Computed values

formula	space group	system	observed	functional	remark	result
InAlCrF$_{6}$ (indium aluminum chromium fluoride)	C2	-	-	r²SCAN+U	-	mean electron mass 11.00 m_e
La$_{2}$MgPd$_{4}$Si$_{3}$ (lanthanum magnesium palladium silicide)	P$\bar{4}$m2	-	-	r²SCAN	-	absorption of a small sphere in water (400 to 700 nm) 25 μm²/μm³; absorption of a small sphere in water (700 to 1350 nm) 7.5 μm²/μm³
Cd$_{2}$HgZnS$_{4}$ (cadmium mercury zinc sulfide)	Pm	Pm ordered phase, 62% dissimilar pairs	-	WC	-	volume 23.2 Å³/atom
Pm-3m Rb3AuO(100) on Pm-3m SrTiO3(100), fit 2	-	-	-	r²SCAN+rVV10	-	shortest distance across 1.74 Å
Ba$_{2}$ZrMoO$_{6}$ (barium zirconium molybdenum oxide)	I4/mmm	-	-	r²SCAN+U and HSE06	-	highest polar longitudinal frequency 714 cm-1
intermetallic SrAgIn$_{2}$	R3m	-	-	r²SCAN	-	volume 28.8 Å³/atom
Ag2GaAlO4	I-4	-	-	r²SCAN with spin–orbit coupling	The undoped crystal's own electrons and holes change the coefficient by 10 μV/K or more up to 10¹⁸ per cm³ at 600 K and up to 10¹⁹ at 900 K, and the second set's often at heavier doping and lower temperature too. Those values, of which some even have their sign reversed, hang on the gap, and on giving electrons and holes the same relaxation time. r2SCAN usually makes a gap too narrow. HSE06 gives these bands a gap of 1.95 eV	undoped Seebeck coefficient (a, 600 K) -504 μV/K; undoped Seebeck coefficient (a, 900 K) -351 μV/K; undoped Seebeck coefficient (c, 600 K) -639 μV/K; undoped Seebeck coefficient (c, 900 K) -423 μV/K
RbTbS2	R-3m	(0001) surface, ending in half a plane of Rb over S	-	r²SCAN+rVV10	-	tensile surface stress averaged over directions 0.0 N/m
r-BN	-	-	optical gap = 5.95 eV (3-layer polytype, 8 K, micro-photoluminescence)	r²SCAN-L	-	calculated band gap 4.32 eV
intermetallic RhIr$_{2}$	P$\bar{3}$m1	-	-	r²SCAN	-	states at the Fermi level per eV per atom of its element (Rh 4d) 1.02; states at the Fermi level per eV per atom of its element (Ir 5d) 0.80
Cr$_{4}$SiSe$_{8}$	F$\bar{4}$3m	-	-	r²SCAN shifted to the HSE06 gap	-	direct absorption at 589 nm 17 per μm; efficiency of an ideal solar cell 0.5 μm thick by direct absorption 22.7 %
Ga6Al5	C2/m	-	-	r²SCAN	-	plasma frequency 8.10 eV; rms Fermi velocity 11.2 ×10⁵ m/s; resistivity times mean free path 8.89 ×10⁻¹⁶ Ω m²; lowest plasma frequency 6.78 eV; highest plasma frequency 8.94 eV; resistivity times mean free path along best axis 7.54 ×10⁻¹⁶ Ω m²
Y$_{2}$InCu$_{3}$O$_{6}$ (yttrium indium copper oxide)	C2/m	-	-	GGA-PBEsol	-	volume 14.6 Å³/atom
Sc$_{2}$Se$_{3}$ (scandium selenide)	Fddd	-	-	HSE06 with spin–orbit coupling	-	undoped Seebeck coefficient (a, 900 K) -133 μV/K; undoped Seebeck coefficient (b, 600 K) -104 μV/K; undoped Seebeck coefficient (b, 900 K) -85 μV/K; undoped Seebeck coefficient (c, 900 K) -40 μV/K
AgLaBaTeS$_{2}$	Cmcm	CB electrons	-	r²SCAN with spin–orbit coupling	-	Seebeck coefficient at 900 K (doping 1e+18 per cm³) -643 μV/K; Seebeck coefficient at 900 K (doping 1e+19 per cm³) -445 μV/K; Seebeck coefficient at 900 K (doping 1e+20 per cm³) -250 μV/K; Seebeck coefficient at 900 K (doping 1e+21 per cm³) -79 μV/K
MnPd$_{2}$PtO$_{6}$ (manganese palladium platinum oxide)	Cmmm	(001) in-plane biaxial strain of +0.75%	-	HSE	-	largest spin moment on one atom 4.454 μB; energy relative to the unstrained cell 1.631 meV/atom; mean in-plane stress, positive in tension 3.109 GPa